Simulation summary

tetragonal Mg3BN3 (magnesium boronitride) [P4/mmm]; HSE06; net moment: 0.00 μB/atom
FeNi [Pnma]; r²SCAN; net moment: 1.79 μB/atom; vs experimental value: Fe0.5Ni0.5 (alloy, Fm-3m): saturation moment per atom = 1.56 μB (single crystal, 300 K, disordered, volume magnetization)
rhombohedral CaUAs2 [R-3m]; r2SCAN+rVV10; net moment: 0.00 μB/atom
Sc2MnNiO6 [P21/c], (010) surface, 10.7 Å film; r2SCAN+rVV10 (remark: not the ground state); net moment: 0.50 μB/atom
rhombohedral Hf4PdC3 [R-3m]; r2SCAN+rVV10; net moment: 0.00 μB/atom
monoclinic Ca2PbGeTe4 [Cm]; r2SCAN+rVV10; net moment: 0.00 μB/atom
rhombohedral CsRu(PO4)2 [R-3]; r²SCAN; net moment: 0.00 μB/atom
K4ScPu3Te8 [R-3m]; r2SCAN+rVV10; net moment: 0.94 μB/atom
monoclinic MgZnBe4N4 [P2/m]; r2SCANh; net moment: 0.00 μB/atom
IrCo4Ag3 [P3m1], (11-20) surface, 5.3 Å film; GGA-PBEsol; net moment: 0.91 μB/atom
rhombohedral CsFe(SeO3)(SeO4) [R32]; r2SCAN+U; net moment: 0.00 μB/atom
monoclinic FeSi2O6 [C2/c]; r2SCAN+U+rVV10; net moment: 0.00 μB/atom
cubic HfRu3B [Pm-3m]; r²SCAN; net moment: 0.00 μB/atom
monoclinic Y3Mg2NbN6 [C2/m]; r²SCAN; net moment: 0.00 μB/atom
monoclinic Ba2GdTaO6 (barium gadolinium tantalum oxide) [C2/m]; r²SCAN; net moment: 0.70 μB/atom
orthorhombic Fe2Co3Zn [Cmmm]; r²SCAN; net moment: 1.79 μB/atom
cubic NiCr2S4 [Fd-3m]; GGA-PBEsol (remark: doubtful); net moment: 0.60 μB/atom
orthorhombic Mo3Mn8Si8 [Pnma]; r²SCAN; net moment: 0.00 μB/atom
cubic NbCo4Pt [F-43m], +1.5% biaxial strain in the (001) plane; HSE06; net moment: 1.15 μB/atom
ZrNi6In [P4/mmm]; r²SCAN; net moment: 0.06 μB/atom
orthorhombic Re5RuN2 [Pmc2_1]; r²SCAN; net moment: 0.00 μB/atom
K2NiF4-type Rb2NiF4; r2SCAN+U; net moment: 0.00 μB/atom
fct iron platinum, at 2 GPa; OFR2; net moment: 1.63 μB/atom; vs experimental value: FePt (P4/mmm) at ambient pressure: net moment = 1.7 μB/atom
hexagonal Eu4OCl6 [P6_3mc]; r2SCAN+rVV10; net moment: 2.55 μB/atom
Fe2PdPt6 [C2/m]; HSE06; net moment: 1.07 μB/atom
monoclinic NdFeGe2O7 [P2_1/c]; r2SCAN+U (remark: 4f moments left out); net moment: 0.00 μB/atom
trigonal NiMnAsO6 [P-31c]; r2SCAN+U; net moment: 0.00 μB/atom
tetragonal Ba4Zr3TiO12 [I4mm]; HSE06; net moment: 0.00 μB/atom
Sc7NCl12 [R-3]; r²SCAN; net moment: 0.00 μB/atom
NiTe [R3m]; r2SCAN+rVV10; net moment: 0.00 μB/atom
orthorhombic VSn4 [Cmmm]; r²SCAN; net moment: 0.00 μB/atom
trigonal Pt2Ti3Mo2N4 [P-3m1]; r²SCAN; net moment: 0.00 μB/atom